First-principles data

r2SCAN+rVV10 predicts that RbHgInI₂ (space group C2/m) has a n(In 5p) per atom summed over filled states of 1.4, a n(I 5p) per atom summed over filled states of 5.5 and a barycentre of the filled part of the I 5p band referenced to the valence band edge Ev of -2.33 eV.

r²SCAN gives Zr₂TaMn (space group P4mm) a plasma energy of 4.24 eV, a r.m.s. Fermi speed of 3.48 ×10⁵ m/s, an electrical resistivity times electron MFP of 10.1 ×10⁻¹⁶ Ω m², a smallest intraband plasma frequency of 3.57 eV, a plasma frequency along the direction where it is highest of 4.54 eV and a product of bulk resistivity and mean free path (ρ0λ) along the optimal axis of 8.87 ×10⁻¹⁶ Ω m².

r2SCAN+rVV10 gives K2CdZnP2 (space group Pmma) a modulus of rigidity of 27 GPa and an elastic modulus (E) of 66 GPa.

HSE06 gives PbC₁₀N₂H₈Br₂ (space group C2/m) a calculated Eg (monolayer) of 2.18 eV.

DD-r2SCANH gives MgB₂SeS₃ (space group Cm) a calculated VBM–CBM gap of 3.36 eV.

r2SCAN+U gives barium nickel pyrophosphate (BaNiP₂O₇) (space group P1̄) an E_above_hull of 0.0 meV atom⁻¹ and a crystallographic density Dx of 4.30 g/cm^3.

r²SCAN gives Fe3Zn13 (space group Amm2) an orbital-resolved DOS at EF for Fe 3d (eV⁻¹ per Fe atom) of 0.84 and an orbital-resolved DOS at EF for Zn 3d (eV⁻¹ per Zn atom) of 0.008.

r2SCAN+rVV10 gives NbS₂Br₂ (space group C2/m) (at T = 300 K) a median mean free path of heat carriers of 46 nm, a median speed of heat-carrying phonons of 2.4 km/s and a median τ of heat-carrying phonons of 17 ps.

r2SCAN + SOC predicts that VFe14Co (space group Cmmm) has a spin-only saturation magnetization μ₀M_s of 2.20 T.

EAM (force field) gives PdAg₅ (space group P2/m) an average volume per atom of 16.6 Å³/atom.

r2SCAN+rVV10 gives Ba₂NiSb₂ (space group C2/m) an electric field gradient (EFG) Vzz at nickel nuclei of 1.91 ×10²¹ V/m², a Ni-site field-gradient asymmetry parameter of 0.40, a Ni quadrupolar coupling magnitude of 7.48 MHz and a highest pure quadrupole resonance frequency of nickel of 3.84 MHz.

r²SCAN gives a Rh₂InSi(201) slab (space group Pnma) an E_vac − EF of 4.52 eV.

r²SCAN predicts that H-LaBO3 (space group P21/m) has an average volume per atom of 12.9 Å³/atom. Experimentally, LaBO3 (P21/m) has a volume of 12.86 Å³/atom (diffraction).

r2SCAN+rVV10 gives NbGe₂(101̄0) grown on Ge(110) (remark: this method failed a lab check: work of separation) a separation work of 2.09 J/m^2.

r²SCAN predicts that the K interstitial in TiO₂ glass (site-averaged, EF at the VBM, referenced to bcc K) (remark: the same calculation in HSE06 failed its lab check; a learned potential made the glass) has a ΔHf of the defect, charge state +1 of -3.59 eV and a ΔHf of the defect, charge state 0 of -0.72 eV.

r²SCAN predicts that Ti₃V₂Ga₃ (space group P6₃/mcm) has a smallest vanadium–vanadium separation d_min of 2.54 Å and a nearest-neighbour Ti–Ga distance of 2.61 Å.